As measured, TbTi2Ga4 (YbMo2Al4 type, I4/mmm, Z = 2) is found to have a unit-cell volume of 246 Å³.

CuAl2 (θ, tetragonal, I4/mcm, Z = 4) was studied experimentally, and its unit-cell volume equals 179 Å³.

As measured, ThRh3 (Pm-3m, Z = 1, diffraction) is found to have a unit-cell volume of 71 Å³.

As measured, Lu2Ge2O7 (P41212, Z = 4, diffraction) is found to have a unit-cell volume of 547 Å³.

CuC2N4H3S (P21/c, Z = 4, 296 K, diffraction) was studied experimentally, and its unit-cell volume equals 490 Å³.

As measured, GdCoGa5 (HoCoGa5 type, P4/mmm, Z = 1) is found to have a unit-cell volume of 121 Å³.

As measured, AgI (cF8, F-43m, 8 atoms per cell) is found to have a unit-cell volume of 271 Å³.

VC (Fm-3m, Z = 4, 293 K) was studied experimentally, and its unit-cell volume equals 73 Å³.

As measured, Eu5SiCl6O4 (C2/c, 64 atoms per cell, diffraction) is found to have a unit-cell volume of 1360 Å³.

KAl3(OH)6(SO4)2 (alunite, R-3m, hexagonal axes, 78 atoms per cell) was studied experimentally, and its unit-cell volume equals 731 Å³.

As measured, K2NiF4 (I4/mmm, 14 atoms per cell, diffraction) is found to have a unit-cell volume of 210 Å³.

BaTm2Te4 (Pnma, Z = 4, single crystal, 153 K, single-crystal X-ray diffraction) was studied experimentally, and its unit-cell volume equals 956 Å³.

As measured, K2Ca(CO3)2 (bütschliite, R-3m, hexagonal axes, 33 atoms per cell) is found to have a unit-cell volume of 456 Å³.

As measured, K2OsNCl5 (Pnma, 36 atoms per cell, diffraction) is found to have a unit-cell volume of 894 Å³.

AgGaP2Se6 (P-31c, 20 atoms per cell, diffraction) was studied experimentally, and its unit-cell volume equals 469 Å³.

Cu2Cd (MgNi2 type, P63/mmc, 24 atoms per cell) was studied experimentally, and its unit-cell volume equals 350 Å³.

As measured, NiO (Fm-3m, Z = 4, diffraction) is found to have a unit-cell volume of 73 Å³.

As measured, Dy2CoGa8 (tetragonal Ho2CoGa8 type, P4/mmm, Z = 1, powder XRD) is found to have a unit-cell volume of 197 Å³.

As measured, ZnSiP2 (tetragonal, I-42d, 16 atoms per cell) is found to have a unit-cell volume of 306 Å³.

As measured, TbHC3O6 (Pnma, Z = 4, 296 K, diffraction) is found to have a unit-cell volume of 491 Å³.

BaH2N2O5 (P61, 60 atoms per cell, diffraction) was studied experimentally, and its unit-cell volume equals 774 Å³.

GaPt3 (GaPt3 type, low-temperature, P4/mbm, Z = 4, X-ray powder diffraction) was studied experimentally, and its unit-cell volume equals 236 Å³.

Cs2P4Pd3O14 (Cmc21, Z = 4, 298 K, diffraction) was studied experimentally, and its unit-cell volume equals 1540 Å³.

Ba7In2Se6F8 (C2/m, Z = 2, 153 K, diffraction) was studied experimentally, and its unit-cell volume equals 1100 Å³.